* ZnO, interstitial lithium neighboring sulfur at the oxygen position: HSE total magnetization for charge state q = +1 0 μ_B
* monoclinic Ti₂ZrSe₆ [C2/m]: r2SCAN+rVV10 reflectance at 450 nm 25 %, reflectance at 550 nm 33 %, reflectance at 633 nm 49 %, reflectance at 650 nm 51 %
* FeInIrO6 [P-31c]: r2SCAN+U hole effective mass in the ab plane 3.4 m_e, effective hole mass along the crystallographic c axis 2.9 m_e
* hexagonal CmCd₃P₃ [P6₃/mmc]: HSE calculated lowest direct bandgap 1.17 eV, calculated band gap including spin-orbit coupling 1.13 eV
* tetragonal Zn₂SiO₄ [I4̄2d]: SevenNet-0 (machine-learned potential) V/N 11.8 Å^3/atom [lab value: Zn2SiO4 (R-3): volume 12.42 Å³/atom (diffraction)]
* tetragonal CdMgS₂ [P4̄m2]: the study of doping limits (r2SCAN, against HSE06's band edges) p-type doping limit relative to the valence band maximum 0.28 eV, E_CBM − E_pin for n-type doping -0.44 eV
* rhombohedral Zr₂CuN₃ [R3̄m]: r2SCANh formation enthalpy -1.40 eV atom⁻¹
* monoclinic SnSiSe₃ [P2₁/c], antisite tin on the selenium sublattice, 4e Wyckoff site, (x, y, z) = (0.51, 0.72, 0.81): r2SCAN+rVV10 with HSE06 band edges ZPL position for electron capture by a center of charge 0 1.11 eV, lattice relaxation energy for electron capture by the 0 charge state 0.34 eV, average phonon energy for electron capture in charge state 0 22 meV, lower bound on the HR factor for electron capture at charge 0 15.3, classical electron capture barrier for charge state 0 0.43 eV, vertical emission energy for radiative electron capture by the 0 state 0.77 eV
* hexagonal Mg₂Ca [P6₃/mmc]: r²SCAN 1D u_rms(Ca) at 0 K 0.059 Å, 1D u_rms(Mg) at 0 K 0.066 Å
* monoclinic IrY₂O₆ [P2₁/c], 600 K: r²SCAN cubic-to-harmonic force ratio in percent at classical thermal displacements 22, 4ph percentage of the scattering rate of heat-carrying modes 11, percentage of lattice thermal conductivity from wave-like tunnelling 24
* tetragonal ScGeSbO₆ [P4₂nm], vacant oxygen site, 4c site (0.21, 0.21, 0.83): HSE (remark: further charges may be stable) (2+/0) defect level above the top of the valence band 2.06 eV, (2+/0) defect level below the bottom of the conduction band 1.73 eV
* tetragonal AgYTe₂ [P4̄2₁m], fluorine at the tellurium position, defect formation energy minimized over growth conditions: r2SCAN+rVV10 with HSE06 band edges (remark: further charges may be stable) formation energy at the VBM for charge state +1 1.50 eV, formation energy at the VBM for charge state 0 2.70 eV, formation energy at the VBM for charge state -1 3.89 eV